{"formula": "YMg3Ga2", "sg": "P6/mmm", "xc": "r²SCAN", "volume [Å³/atom]": 21.7}
{"formula": "LaIn8", "sg": "I4/mmm, #139", "xc": "r²SCAN", "volume [Å³/atom]": 26.7}
{"formula": "CuMn(PO4)2", "sg": "P21/m, #11", "xc": "r²SCAN", "volume [Å³/atom]": 10.7}
{"formula": "PtCu2P2", "sg": "P21/c, #14", "xc": "r2SCAN+rVV10", "volume [Å³/atom]": 14.6}
{"formula": "LaNi3Cu2", "sg": "P6/mmm, #191", "xc": "r2SCAN+SOC", "volume [Å³/atom]": 14.5}
{"formula": "α-Na2B4O7", "sg": "P-1, #2", "xc": "SCAN", "volume [Å³/atom]": 11.1, "measured": "volume = 10.13 Å³/atom (diffraction)"}
{"formula": "CsAgMoCl6", "sg": "P312, #149", "xc": "r2SCAN+U+rVV10", "volume [Å³/atom]": 32.7}
{"formula": "Rb2NiP2", "sg": "Cmcm, #63", "xc": "r2SCAN+rVV10", "volume [Å³/atom]": 26.2}
{"formula": "ScZr4N5", "sg": "I4/m, #87", "xc": "r²SCAN", "volume [Å³/atom]": 11.9}
{"formula": "SrSe", "sg": "P63/mmc, #194", "xc": "PET-OMAD-S (machine-learned potential)", "volume [Å³/atom]": 30.1, "measured": "SrSe (Fm-3m): volume = 30.23 Å³/atom (diffraction)"}
{"formula": "LaCeMo2O8", "sg": "I-4, #82", "xc": "r2SCAN+U", "volume [Å³/atom]": 14.1}
{"formula": "C10H24P2O4", "sg": "C2/m", "case": "+2% uniaxial strain along [001]", "xc": "r2SCAN+D3(BJ)", "volume [Å³/atom]": 9.3}
{"formula": "TaAl", "sg": "Cmmm, #65", "xc": "OFR2", "volume [Å³/atom]": 16.4}
{"formula": "Ti2CrIr", "sg": "P4/mmm, #123", "xc": "r²SCAN", "volume [Å³/atom]": 14.4}
{"formula": "MoB", "sg": "I41/amd, #141", "case": "+1.6% isotropic strain within the (100) plane", "xc": "PBEsol", "volume [Å³/atom]": 10.4, "measured": "unstrained MoB (I41/amd): volume = 10.23 Å³/atom (diffraction)"}
{"formula": "Rb2NaRuBr6", "sg": "C2/m, #12", "xc": "r2SCAN+rVV10", "volume [Å³/atom]": 30.8}
{"formula": "FePSe", "sg": "P21/c, #14", "case": "+0.75% uniaxial deformation along [001]", "xc": "r²SCAN", "volume [Å³/atom]": 14.5}
{"formula": "AgC2N3", "sg": "Pnma", "xc": "r2SCAN+rVV10", "volume [Å³/atom]": 13.7, "measured": "volume = 14.53 Å³/atom (diffraction)"}
{"formula": "TaPdSi", "sg": "Pnma, #62", "xc": "r²SCAN", "volume [Å³/atom]": 14.9}
{"formula": "NaPuI4", "sg": "C2/m, #12", "xc": "r2SCAN+rVV10", "volume [Å³/atom]": 40.8}
{"formula": "FeGa2Al6", "sg": "P-62m, #189", "xc": "HSE06", "volume [Å³/atom]": 15.7}
{"formula": "1T'-TaTe2", "sg": "C2/m", "case": "-1.5% biaxial strain in the (100) plane", "xc": "r2SCAN+D3(BJ)", "volume [Å³/atom]": 26.1, "measured": "unstrained TaTe2 (C2/m): volume = 26.32 Å³/atom (diffraction)"}
{"formula": "BaInAlTe4", "sg": "P4/nbm, #125", "xc": "r2SCAN+rVV10", "volume [Å³/atom]": 37.1}
{"formula": "BeCo2O4", "sg": "Fd-3m, #227", "xc": "r²SCAN", "volume [Å³/atom]": 8.1}
{"formula": "LaFeGe3", "sg": "I4mm, #107", "xc": "optB88-vdW", "volume [Å³/atom]": 19.8, "measured": "volume = 19.01 Å³/atom (295 K, diffraction)"}
{"formula": "Co5IrCu2Al6", "sg": "Pm, #6", "xc": "MACE-MPA-0 (machine-learned potential)", "volume [Å³/atom]": 13.1}
{"formula": "RbLi6NpO6", "sg": "R-3m, #166", "xc": "r2SCAN+U", "volume [Å³/atom]": 11.1}
{"formula": "NiGaTe2", "sg": "I-42d", "xc": "r2SCAN+rVV10", "volume [Å³/atom]": 25.7}
{"formula": "Co3NiCu2In2", "sg": "Fmmm", "xc": "PBEsol", "volume [Å³/atom]": 12.8}
{"formula": "C15H17ClO", "sg": "P21, #4", "xc": "r2SCAN+rVV10", "volume [Å³/atom]": 9.1}
{"formula": "Sr2PdZnAl6", "sg": "R-3, #148", "xc": "r²SCAN", "volume [Å³/atom]": 21.9}
{"formula": "SbSO", "sg": "I4/mmm", "case": "at 6 GPa", "xc": "LDA", "volume [Å³/atom]": 15.9}